intermetallic MgAgAu (Cmcm) was studied in r2SCAN meta-GGA, where its volume equals 17.3 Å³/atom.
the strontium niobium oxide SrNb<sub>2</sub>O<sub>6</sub> (P-31m) was studied in HSE06 hybrid DFT, where its calculated least direct gap equals 5.31 eV and its calculated band gap with spin-orbit coupling equals 5.28 eV. When SrNb2O6 (P21/c) is measured, the band gap is 4.18 eV (powder, UV-vis diffuse reflectance absorption edge).